DFT results

Formula	Symmetry	Case	Functional	Remark	Volume [Å³/atom]	experiment
orthorhombic PdCuTlF₅	Imma	-	r²SCAN+U	-	15	-
tetragonal PtHfY	P4/nmm	-	r²SCAN	-	24	-
CaFe4C3	P4/mmm	-	r²SCAN	-	11	-
tetragonal NiPdFe	I4mm	-	mBEEF	-	12	-
MgCd4O5	I-4	-1.5% uniaxial strain along [001]	r²SCAN	-	15	-
rhombohedral Cu₃K₃P₂	R-3m	-	optB86b-vdW	-	23	volume = 23.53 Å³/atom (diffraction)
cubic Zn₄B₆O₁₂S	I-43m	-	r²SCAN	-	10	volume = 9.67 Å³/atom (40 K, diffraction)
monoclinic TaCsOCl₄	C2	-	PBEsol	-	27	-
Cs4ZnP2	R-3m	-1.6% biaxial strain in the (0001) plane	SevenNet-l3i5+D3(BJ) (machine-learned potential)	-	43	-
tetragonal Ti₃Mg₅Li₂O₅N₃F₂	P4mm	-	r²SCAN+rVV10	-	9	-
trigonal CdHg₂SeTe₂	P3m1	-	PBEsol	-	33	-
trigonal CrGdSO₆	P-31c	-	r²SCAN+U	-	11	-
monoclinic ZnSbF₅	Cc	-	r²SCAN	-	15	-
PtPdNi2Si2	P4mm	-	r²SCAN	-	13	-
monoclinic Sc₂GeSe	C2/m	-	SG4	-	20	-
hexagonal Pb₃Pd₂Hf₃	P-62m	-	PET-MAD-S 1.6 (machine-learned potential)	-	21	-
BiSBr	P63mc	-	rev-vdW-DF2	-	30	BiSBr (Pnma): volume = 26.00 Å³/atom (diffraction)
Zn3V2O8	P-1	at 15 GPa	HSE06	-	10	-
cubic MnHg₃Te₄	P-43m	-	r²SCAN+rVV10	-	34	-
orthorhombic FeRuO₃	Amm2	-	PBEsol	not the ground state	11	-
double perovskite TaLa₂NaO₆	-	-0.5% equibiaxial strain in (001)	HSE06	-	14	-
monoclinic C₁₆H₆Cl₂N₄	P2₁/c	-	r²SCAN+rVV10	-	11	volume = 11.69 Å³/atom (296 K, diffraction)
cubic PdPtHfAl	F-43m	-	r²SCAN+D3(BJ)-ATM	-	16	-
orthorhombic Pd₂LaCaSi₄	Amm2	-	HSE12	-	19	-
rhombohedral TiMg₂GeO₆	R3	-	r²SCAN	-	10	-
rhombohedral Al₂Li₃	R-3m	-	PBE+D3	-	15	-
Rb2PdO2	Cmc21	-	r²SCAN	-	18	-
monoclinic HfSc₂	C2/m	-	r²SCAN	-	24	-
monoclinic SrSO₃	P2₁/m	-	LDA	-	13	-
C11H11FN2O	P21	-	r²SCAN+rVV10	-	9	-
hexagonal Ga₃PdU₂	P6₃/mmc	-	r²SCAN	-	19	-
Sc3Fe	Pnma	-	r²SCAN	-	21	-